tetragonal SrHg2In2 [#139] was studied in DFT (PBEsol), where its electrical resistivity due to phonon scattering at 300 K along the least resistive direction equals 15.66 μΩ·cm, its ratio of the resistivity along the least conductive direction to that along the most conductive equals 1.66, its phonon-limited electrical resistivity at 77 K from the Ziman formula equals 4.12 μΩ·cm, its relative temperature coefficient of the electron-phonon resistivity, d(ln ρ)/dT, at 300 K equals 0.339 % per K, its Drude relaxation time at 300 K equals 8.3 fs and its unscreened plasma energy ħω_p calculated with the PBEsol functional equals 5.72 eV.

Within r2SCAN meta-GGA, rhombohedral Sc3ZrO [#160] (spin-orbit: if heavy) is found to have an electrical resistivity due to phonon scattering at 300 K along the least resistive direction of 100.77 μΩ·cm, a ratio of the resistivity along the least conductive direction to that along the most conductive of 2.94, a phonon-limited resistivity at 77 K from the Ziman formula (r2SCAN, including any spin-orbit correction) of 17.83 μΩ·cm, a phonon-limited TCR at 300 K (r2SCAN, including any SOC correction) of 0.373 % per K, a Drude momentum relaxation time of electrons at 300 K in r2SCAN, with any spin-orbit coupling correction included of 7.9 fs and a r2SCAN plasma energy including any spin-orbit correction of 2.18 eV.

orthorhombic BaYCu10 [#47] was studied in r2SCAN meta-GGA, where its electrical resistivity due to phonon scattering at 300 K along the least resistive direction equals 10.69 μΩ·cm.

When HfN (Fm-3m) is measured, the plasma energy is 8.01 eV (film, 295 K, Drude-Lorentz fit to published optical spectra). Within r2SCAN meta-GGA, hexagonal hafnium nitride (HfN) [#194] is found to have an electrical resistivity due to phonon scattering at 300 K along the least resistive direction of 20.05 μΩ·cm, a ratio of the resistivity along the least conductive direction to that along the most conductive of 2.20, a phonon contribution to the resistivity at 77 K (Ziman formula, r2SCAN meta-GGA) of 3.48 μΩ·cm, a phonon-limited (1/ρ)(dρ/dT) at T = 300 K from r2SCAN of 0.437 % per K, a τ_Drude (300 K, r2SCAN) of 24.2 fs and a r2SCAN plasma frequency of 2.53 eV.